{"formula": "ordered LiZnAs0.5P0.5", "sg": "P-4m2, No. 115", "case": "superlattice with 1/1 periodicity", "xc": "DFT-LDA", "V/N [Å³ per atom]": 15.5}
{"formula": "P2O3S2", "sg": "R3, No. 146", "lab value": "P2O3S2 (I-4c2): volume = 20.20 Å³/atom (diffraction)", "xc": "r2SCAN meta-GGA", "V/N [Å³ per atom]": 17.2}